| Formula | Space group | Case | experimental value | Theory | Result |
|---|---|---|---|---|---|
| MgMn2Sb2 | P-3m1, no. 164 | - | - | r2SCAN | calculated density 5.20 g/cc; energy relative to competing phases 39 meV per atom; E_coh 2.92 eV per atom |
| NiAs-type SnCu | P63/mmc | -2.4% biaxial strain in the (0001) plane | - | PBEsol | phonon-limited in-plane resistivity ρ_ab at room temperature 4.745 μΩ·cm; c-axis ρ_e-ph at room temperature 6.148 μΩ·cm; electron-phonon interaction constant lambda 0.300; mean free path of electrons at room temperature 18.09 nm |
| Zr3Hf | Pm-3m | - | - | PBE | average DOS within approximately ±0.2 eV of the Fermi level 1.365 states/eV per atom; Fermi-surface average of v_F 4.721 10⁵ m/s |
| Lu4W3Mo3O24 | C2 | - | - | r2SCAN | E_f -2.76 eV per atom |
| Pb7Br2Cl12 | P-6, no. 174 | - | - | r2SCAN+rVV10 | calculated density 6.07 g/cc; energy relative to competing phases 38 meV per atom; E_coh 3.30 eV per atom |
| Sc4Sn2Ge | I-42d, no. 122 | - | - | r2SCAN | E_f -0.77 eV per atom |
| YCuTe2 | P63mc | - | - | r2SCAN | calculated density 5.98 g/cc; energy relative to competing phases 35 meV per atom; E_coh 4.19 eV per atom |
| α-GeTe | R3m | - | GeTe (Fm-3m): volume 26.81 Å³/atom (diffraction) | LDA | average volume per atom 25.3 Å3/atom |
| HfMoSi4 | P4/mmm, no. 123 | - | - | MACE-MPA-0 (machine-learned potential) | VRH shear modulus G 128.5 GPa; aggregate Young's modulus Y (VRH) 311.0 GPa; second-order elastic constant C11 327.9 GPa; second-order elastic constant C12 136.2 GPa; second-order elastic constant C13 75.12 GPa; second-order elastic constant C33 381.5 GPa |
| U3O6F | Immm, no. 71 | - | - | r2SCAN | average volume per atom 12.2 Å3/atom |
| B3 AlAs | - | -3.6% [110] uniaxial strain | unstrained AlAs (F-43m): volume 22.67 Å³/atom (diffraction) | PBEsol | average volume per atom 22.5 Å3/atom |
| Re2B3 | R-3m, no. 166 | - | - | r2SCAN | average volume per atom 9.6 Å3/atom |
| ZnWO2Cl4 | Cm, no. 8 | - | - | r2SCAN+D4 | calculated density 3.94 g/cc; energy relative to competing phases 5 meV per atom |
| Sb2Se3 | Pnma, no. 62 | free-standing 2D crystal, 2 layers thick | - | PET-OMAD-S+D3(BJ) (machine-learned potential) | cleavage energy E_cl 0.85 J/m² |
| MgZnSSe | P3m1, no. 156 | +3% (0001) biaxial strain, out-of-plane dimension fixed | - | TASK | calculated E_gap 3.14 eV |
| rock-salt ScAs | - | - | a = 5.487 Å (NaCl type) | PBEsol | lattice parameter along the a axis 5.411 angstrom; calculated density 5.027 g/cc; mean distance to the closest neighbouring atom 2.705 angstrom; minimum distance from Sc to its nearest neighbors 2.705 angstrom; largest Sc–ligand distance in the first coordination shell 2.705 angstrom |
| ordered Si0.5Ge0.25Sn0.25 | Pmm2, no. 25 | +1.5% (001) biaxial strain | - | GFN1-xTB (tight binding) | lowest optical phonon frequency at Γ (imaginary shown as negative) 60.72 cm^-1 |
| AgIrO2 | R-3m, no. 166 | - | - | r2SCAN+rVV10 | E_f -0.50 eV per atom |
| KPdPtGe2 | I4mm, no. 107 | - | - | r2SCAN+rVV10 | magnetization M 0.00 μ_B/atom |
| B2 CaCd | - | - | - | PBEsol | average volume per atom 26.8 Å3/atom |
| defect chalcopyrite HgGa2S4 | - | - | - | HSE06 | E_f -0.67 eV per atom |
| ordered CaSe0.5S0.5 | P4/mmm, no. 123 | - | - | PET-OMAD-S (machine-learned potential) | B_0 54 GPa |
| V2RuOs | Fm-3m, no. 225 | NM calculation | - | r2SCAN | average volume per atom 13.4 Å3/atom |
| CaSn2 | R-3m | - | - | r2SCAN | average volume per atom 31.5 Å3/atom |
| ThRh2Ge2 | I4/mmm | (103) surface | - | RPBE | adsorption energy of atomic hydrogen at the GGA-RPBE level -0.05 eV |
| NaSbF6 | R-3, no. 148 | - | - | r2SCAN | static ε_r 3.6 |
| InCl | Cmcm | - | InCl (P213): volume 29.56 Å³/atom (diffraction) | PBEsol | average volume per atom 27.6 Å3/atom |
| MgVF6 | P-1 | - | - | r2SCAN+U | calculated density 3.15 g/cc; energy relative to competing phases -34 meV per atom |
| Ba3Lu2W2O12 | P-4m2, no. 115 | - | - | r2SCAN | calculated density 7.79 g/cc; energy relative to competing phases 36 meV per atom; E_coh 6.56 eV per atom |
| KAu2Bi | Cmcm, no. 63 | - | - | r2SCAN+rVV10 | calculated density 9.00 g/cc; E_coh 2.95 eV per atom; DOS at the Fermi level 0.07 per eV per atom |
| YPbH | P-6m2, no. 187 | - | - | r2SCAN | average volume per atom 20.2 Å3/atom |
| NaAu(IO3)4 | C2, no. 5 | - | NaAu(IO3)4 (P1): band gap 2.6 eV | HSE06 | calculated minimum direct energy gap 3.75 eV |